Calculated properties

Crystal	Symmetry	Case	Functional	Mean atomic volume [Å^3/atom]	expt.
As$_2$Hg	C2/m	-	r²SCAN+rVV10	26.6	-
Zr3ON	R-3	-	r²SCAN	14.4	-
La$_2$Rh	Pnnm	-	r²SCAN	32.9	-
rock-salt CaO	-	(111)-plane biaxial strain: -3%	AM05	13.0	unstrained CaO (Fm-3m): volume = 13.97 Å³/atom (293 K, diffraction)